Calculated properties

Crystal, Space group, System, Theory, Remark, Result, experiment
tetragonal Au₂Ti, I4/mmm, -, r2SCANh, -, cell parameter a 3.426 angstrom; c lattice constant 8.596 angstrom, a = 3.419 Å
ZnS(110) (F4̄3m) on top of ScNiSb(110) (F4̄3m), -, -, r2SCAN+rVV10 with HSE06 band edges, -, valence band offset of the film with respect to the substrate -2.20 eV; conduction band offset of the film with respect to the substrate 0.848 eV, -
orthorhombic ordered LaZr₀.₅Ti₀.₅Ge, Immm, -, DFT (PBEsol), -, lowest Γ-point phonon frequency excluding acoustic modes (imaginary reported as negative) 64.17 1/cm, -
tetragonal AuFeY₂, P4/mmm, -, r2SCAN meta-GGA, -, wavelength of the reflectance dip 450 nm; reflectivity at the dip wavelength 37 %, -
NbWTe4, P2/m, -, r2SCAN+rVV10, -, electronic density of states near the Fermi level (within about 0.2 eV) 0.499 states/eV per atom; isotropic shear modulus μ (Hill approximation) 27.90 GPa; Hill-averaged Young's modulus 66.66 GPa; Poisson's ratio from the Hill-averaged bulk and shear moduli 0.195, -
ilmenite TiMgO₃, -, -, HSE06 hybrid DFT, without LO-TO splitting, highest Γ-point phonon frequency 727 1/cm, "highest zone-centre phonon 714 cm⁻¹ (powder, 293 K, Raman spectroscopy)"
interface between Tl(0001) and MgWO₄(010), -, -, r2SCAN+rVV10, -, interface spacing 2.84 angstrom, -
orthorhombic ZnCu₃Y₂, Fmmm, -, r2SCAN meta-GGA, -, Cu–Cu nearest-neighbor distance 2.44 angstrom; Cu–Zn nearest-neighbor distance 2.45 angstrom; Y–Cu nearest-neighbor distance 3.01 angstrom, -
cubic ordered ZnSe₀.₇₅S₀.₂₅, P4̄3m, -, r2SCAN meta-GGA, -, largest linear electro-optic coefficient 2.62 pm/V; max. electro-optic FOM (n³r) 39.9 pm/V; maximum electro-optic figure of merit n³r/ε (ε along the field) 4.31 pm/V; refractive index 2.481, -
monoclinic GaAu₂NiO₆, C2/c, at 600 K, r2SCAN+U, -, cubic anharmonic force as a percentage of the harmonic force at classical thermal displacements 18; four-phonon share of heat-carrying phonon scattering in per cent 7; off-diagonal contribution to lattice thermal conductivity in percent 8, -
orthorhombic Cu₃Y, Cmcm, -, r2SCAN meta-GGA, -, ΔHf -0.2 eV atom⁻¹, -
P2Te2O9, Cc, "(010) surface, ending in O over Te, from the bulk band edges", r2SCAN meta-GGA, -, E_vac − E_VBM 8.4 eV, -
BiAlO₃(112̄0) (R3c) on MoS₂(0001) (P6₃/mmc), -, -, r2SCAN+rVV10, -, interface separation energy 0.33 J/m²; shortest nearest-neighbor distance across the interface 2.82 angstrom, -
tetragonal IrTh₃O₄H₅, P4/mbm, -, HSE06 hybrid DFT, -, calculated smallest direct gap 0.90 eV, -
(010) triclinic Zr₆PrSb₇O₂₄ surface, P1, -, r2SCAN meta-GGA, -, specific surface energy 1.0 J/m², -
rhombohedral V₃RhZn₂O₈, R3̄m, -, r2SCAN meta-GGA, -, largest atom-resolved magnetic moment 1.50 Bohr magnetons; spontaneous magnetization 0.00 T; energy advantage of parallel spin alignment over the best alternative arrangement -4.2 meV per magnetic atom, -
trigonal TcLiKCl₆, P3̄1c, -, r2SCAN+rVV10 shifted to the HSE06 gap, -, index of refraction at 589 nm for light polarized perpendicular to the c-axis 1.90; refractive index along the c axis at 589 nm 1.88, -
orthorhombic GaCoTlO₄, Imma, -, r2SCAN+U shifted to the HSE06 gap, -, n∞ 2.16; optical permittivity ε_opt 4.67; n(589 nm) 2.29; birefringence in the long-wavelength limit 0.020; birefringence at 589 nm 0.030; photon energy hν at the 1 per micron onset of direct absorption 2.46 eV, -
CH3SiNO, Pnma, -, HSE06+D3, -, calculated Eg (direct) 7.219 eV, -
orthorhombic TeSe, Pmmn, -, r2SCAN+rVV10, -, unscreened free-electron (Drude) plasma energy 2.37 eV; minimum Drude plasma frequency over polarization directions 0.46 eV; lowest plasmon energy 5.58 eV; solar absorptance αs (opaque) 56 %; width of the hyperbolic region 1.21 eV, -
(021) monoclinic Co₁₅B₁₆As surface, Cm, -, r2SCAN meta-GGA, -, specific surface energy 1.5 J/m², -
ScRhTe, F-43m, -, r2SCAN meta-GGA, -, net magnetic moment μ 0.0 μB/atom, -
tetragonal Ru₂LaGeSi, I4mm, "Ge_Si[0], 25-atom cell", HSE12, -, electronic density of states near the Fermi level (within about 0.4 eV) 0.316 states/eV per atom, -
orthorhombic PaPdTlSe₃, Cmcm, -, r2SCAN+rVV10, -, Pa 5f orbital occupancy per atom 1.7; barycentre of the filled part of the Pa 5f band referenced to the valence band edge Ev -1.55 eV; Se 4p orbital occupancy per atom 4.3; barycentre of the filled part of the Se 4p band referenced to the valence band edge Ev -3.17 eV, -